With r2SCAN+U ΔSCF, scaled to measurement, we obtain for GdLuO3 (gadolinium lutetium oxide) (Pnma) an estimated energy of Ce³⁺'s lowest 4f-5d absorption of 3.66 eV.
With PBEsol ΔSCF, scaled to measurement, we obtain for CaLu2O4 (calcium lutetium oxide) (Pnma) (site: Lu) an estimated energy of Ce³⁺'s lowest 4f-5d absorption of 2.50 eV.
Calculations on Cs2NaGdH2F4 (P-3m1) with r2SCAN+U ΔSCF, scaled to measurement yield an estimated energy of Ce³⁺'s lowest 4f-5d absorption of 2.21 eV.
Calculations on NaYZn(SO4)3 (R3c) with PBEsol ΔSCF, scaled to measurement yield an estimated energy of Ce³⁺'s lowest 4f-5d absorption of 3.82 eV.
Calculations on Rb2Ba2Ca3H12 (rubidium barium calcium hydride) (R-3) with PBEsol ΔSCF, scaled to measurement yield an estimated energy of Ce³⁺'s lowest 4f-5d absorption of 2.40 eV.
Calculations on Ba2LuZrHO5 (Pmma) with r2SCAN+U ΔSCF, scaled to measurement yield an estimated energy of Ce³⁺'s lowest 4f-5d absorption of 1.87 eV.